Calculated properties

r2SCAN meta-GGA gives Be4SiAs [Cmmm] a magnetic moment of 0.00 μB per atom. DFT-LDA predicts that V₄S₂Te₃Se₃ [#6] has a magnetic moment of 0.23 μB per atom. r2SCAN meta-GGA gives the thallium copper oxide TlCu₂O₂ [#74] a magnetic moment of 0.00 μB per atom. r²SCAN+rVV10 gives the scandium chromium tantalum oxide ScCrTaO₇ [#12] a magnetic moment of 0.00 μB per atom. r2SCAN meta-GGA predicts that intermetallic WCo₂ [#194] has a magnetic moment of 1.15 μB per atom. r²SCAN+U gives the magnesium vanadium oxide Mg₂VO₃ [#71] a magnetic moment of 0.00 μB per atom. r2SCAN meta-GGA predicts that intermetallic NbFe₂Rh₃ [#164] (remark: the magnetic order is undecided) has a magnetic moment of 0.00 μB per atom. r2SCAN meta-GGA gives B2 LuZn [Pm-3m] a magnetic moment of 0.00 μB per atom. r2SCAN meta-GGA predicts that Sc10MgZr5Ru10Ag9 [I4] has a magnetic moment of 0.00 μB per atom. r2SCAN meta-GGA predicts that intermetallic GdNi₅ [#191] has a magnetic moment of 1.47 μB per atom. In experiments on it, the saturation moment per atom is 1.02 μB (CaCu5 type). r²SCAN+rVV10 predicts that the thallium lead cerium selenide Tl₃PbCe₃Se₈ [#166] has a magnetic moment of 0.00 μB per atom. DFT (PBEsol) predicts that B20 FeGe [P213] has a magnetic moment of 0.51 μB per atom. Measurements on it find a saturation moment per atom of 0.5 μB (cubic B20). r²SCAN+U predicts that the lithium vanadium oxide LiVO₂ [#12] has a magnetic moment of 0.00 μB per atom. r2SCAN meta-GGA predicts that Cs2IrO2F4 [C2/m] has a magnetic moment of 0.00 μB per atom. r2SCAN meta-GGA predicts that the copper iridium oxide Cu₄IrO₄ [#25] (remark: the magnetic order is undecided) has a magnetic moment of 0.01 μB per atom. r2SCAN meta-GGA gives intermetallic SrNiPt [#187] a magnetic moment of 0.00 μB per atom. r2SCAN meta-GGA predicts that NiPd2Zn [I4/mmm] has a magnetic moment of 0.27 μB per atom. r2SCAN meta-GGA predicts that Y₂CSe [#166] has a magnetic moment of 0.00 μB per atom. r²SCAN+U+rVV10 predicts that vanadyl molybdate [#85] has a magnetic moment of 0.00 μB per atom. r²SCAN+rVV10 gives the rubidium yttrium fluoride Rb₃YF₆ [#225] a magnetic moment of 0.00 μB per atom. r²SCANh gives molybdenum sesquisulfide [#11] a magnetic moment of 0.07 μB per atom. r²SCAN+U predicts that the strontium chromium oxide Sr₂CrO₄ [#62] has a magnetic moment of 0.29 μB per atom. r2SCAN meta-GGA predicts that Na₈BeAl₄Si₇O₂₄Cl₂ [#81] has a magnetic moment of 0.00 μB per atom. r²SCAN+U gives Na₅CoO₂(CO₃) [#3] a magnetic moment of 0.00 μB per atom.